First-principles data

With r2SCAN+rVV10, we obtain for CsAgTe in C2/m a magnetic moment of 0.0 μB/atom.

Calculations on Y4N2SeS2 in C2/m with r²SCAN yield a rms displacement along one axis at 298 K (Y) of 0.074 Å, a rms displacement along one axis at 298 K (N) of 0.080 Å, a rms displacement along one axis at 298 K (Se) of 0.076 Å and a rms displacement along one axis at 298 K (S) of 0.097 Å.

Calculations on Ti3AgN in P63/mmc with GGA-PBEsol (remark: without LO-TO splitting) yield a highest zone-center phonon of 796 cm-1.

Calculations on Li2CdSiSe2STe in Cm ((001) biaxial strain, ε_∥ = +2.4%, ε_⊥ = 0) with GGA-PBEsol yield a lowest optical phonon at the zone centre (negative if imaginary) of 52.90 cm⁻¹, a mean electronic relative permittivity of 6.168 and a long-wavelength refractive index (mean over directions) of 2.484.

With r²SCAN, we obtain for MnPd8Al2 in C2/m an elastic constant (C46) of 15.6 GPa.

With r2SCANh, we obtain for Lu5Ge3 in P63/mcm a formation energy of -0.9 eV/atom. Experiment gives it a formation enthalpy of -745 kJ/mol (at 298 K).

With r²SCAN, we obtain for Ca2Pd4Ga3Si in P-4m2 an interband ε2 (0.5 eV) of 95, an interband ε2 (0.75 eV) of 55, an interband ε2 (1 eV) of 37, an interband ε2 (1.25 eV) of 32, an interband ε2 (1.5 eV) of 23 and an interband ε2 (2 eV) of 13.

With r2SCAN+rVV10, we obtain for Ba2Sc2Sb2S in I4/mmm a sizes of spin moments (with spin-orbit coupling, Sc) of 0.24 μB and a net spin moment (with spin-orbit coupling) of 1.33 μB per formula unit.

Calculations on Zn2PBr in I-42d with PBEsol+U yield a mean electronic relative permittivity of 6.373, a long-wavelength refractive index (mean over directions) of 2.525 and a birefringence (extraordinary less ordinary index) of 0.041.

Calculations on RbNaNpCl6 in P-31c with r2SCAN+U yield a formation energy of -2.2 eV/atom.

With WC, we obtain for VNiPd in Pmmn (remark: doubtful: it includes the strain energy of another functional's geometry) a formation energy of -0.2 eV/atom.

With r²SCAN, we obtain for YNbO4 in P2/c a density of 5.569 g/cm³, a mean distance to the nearest neighbour of 1.968 Å, a lattice constant a of 5.106 Å, a lattice constant b of 5.430 Å, a lattice constant c of 5.313 Å and a β of the conventional cell of 95.66 °. Experiment gives YNbO4 (β-fergusonite, C2/c) a density of 5.57 g/cm³ (calculated from cell).

With r2SCAN+rVV10, we obtain for an orthorhombic bismuth tantalate (010)/cubic zirconia(110) junction a work of separation of 1.31 J/m², a shortest distance across of 2.10 Å and an interface dipole of -0.728 eV.

With r²SCAN, we obtain for Bi substituting for Sn in CdSnO3 in P21/m (1 in 6) a net spin moment of the cell of 0.944 μB and a largest spin moment on one atom of 0.155 μB.

With r²SCAN, we obtain for Co2ZnSi in Fm-3m a largest atomic moment of 0.63 μB, a magnetisation of 0.00 T, a size of the spin polarisation at Fermi level of 0.00 % and a lead of parallel spins over the best other order of -30 meV per magnetic atom.

Calculations on CdSb-type ZnAs (under 4 GPa pressure) with PET-OMat-S (machine-learned potential) yield a mean lattice thermal conductivity at 300 K of 3.203 W/(m K) and a mean lattice thermal conductivity at 300 K with a single isotope of each element of 3.220 W/(m K). Experiment gives ZnAs (Pbca) at ambient pressure a thermal conductivity of 2 W/(m K) (295 K, total conductivity measured at 2-400 K).

With HSE, we obtain for boron-site lithium (Li_B) in h-BN an emission width at 300 K (electron capture at charge 0) of 0.61 eV.

With HSE06 + SOC, we obtain for n-type carriers in Li3Zn2SbO6 in C2/m a highest power factor over relaxation time (300 K) of 2.7 ×10¹⁰ W/(m K² s), a highest power factor over relaxation time (600 K) of 7.5 ×10¹⁰ W/(m K² s) and a highest power factor over relaxation time (900 K) of 13 ×10¹⁰ W/(m K² s).

With r2SCAN+rVV10, we obtain for ThCoSn in P-62m a formation energy of -0.5 eV/atom.

Calculations on Ba(PF6)F in P-1 with r²SCAN yield a rms displacement at 298 K (F, a) of 0.152 Å, a rms displacement at 298 K (F, b) of 0.149 Å and a rms displacement at 298 K (F, c) of 0.158 Å.

With rVV10, we obtain for GaBr2I in C2/m (under 2 GPa pressure) a volume of 33 Å³/atom.

With r2SCAN with HSE06 band edges, we obtain for hafnium-site niobium (Nb_Hf) in Cu2HfSe3 in C2/m an emission width at 300 K (electron capture at charge +1) of 0.21 eV.

Calculations on the 193Ir Mössbauer spectrum of BaIrIn in P21/c with r²SCAN yield an isomer shift against Ir metal (Ir) of 0.82 mm/s.

Calculations on SrBiO2I in Cmcm (for T = 300 K) with r²SCAN yield a lattice thermal conductivity (a) of 3.4 W/(m K), a lattice thermal conductivity (b) of 1.1 W/(m K) and a lattice thermal conductivity (c) of 5.1 W/(m K).

With r²SCAN, we obtain for BeZn2P2 in P1 a computed least direct gap of 0.86 eV.

With r²SCAN, we obtain for Sc2Pt5Au in Pbam a computed band gap of 0.0 eV.

With r²SCAN, we obtain for Pt9CuGa2 in P4/mmm a unscreened plasma energy of free electrons of 4.86 eV, a least unscreened plasma energy over polarisations of 4.29 eV, a lowest plasmon of 21.44 eV, a sunlight absorbed by an opaque piece of 35 %, a daylight through a 10 nm film of 13 % and a width of hyperbolic range of 0.00 eV.

With r2SCAN+rVV10, we obtain for YbSbI6 in C2 a sizes of spin moments (with spin-orbit coupling, Yb) of 0.51 μB.

With r2SCAN+rVV10, we obtain for HfSnSe3 in P21/m a bulk modulus of 31 GPa.

Calculations on zinc-site gold (Au_Zn) in ZnO with HSE yield a transition level above valence band (+1/0) of 0.51 eV, a transition level below conduction band (+1/0) of 2.02 eV, a transition level above valence band (0/-1) of 1.55 eV and a transition level below conduction band (0/-1) of 0.98 eV. Experimentally, ZnO (P63mc) has a defect level above the valence band of 0.45 eV (for Au, acceptor, photoluminescence).

With MACE-MPA-0 (machine-learned potential), we obtain for BaCaAg2Sn2 in Imm2 (-1.5% (100) biaxial strain) a lowest optical phonon at the zone centre (negative if imaginary) of 42.46 cm⁻¹.

Calculations on p-type carriers in HfS3 in P21/m with HSE06 + SOC yield a Seebeck coefficient at 300 K (doping 1e+18 per cm³) of 607 μV/K, a Seebeck coefficient at 300 K (doping 1e+19 per cm³) of 410 μV/K, a Seebeck coefficient at 300 K (doping 1e+20 per cm³) of 217 μV/K and a Seebeck coefficient at 300 K (doping 1e+21 per cm³) of 60 μV/K.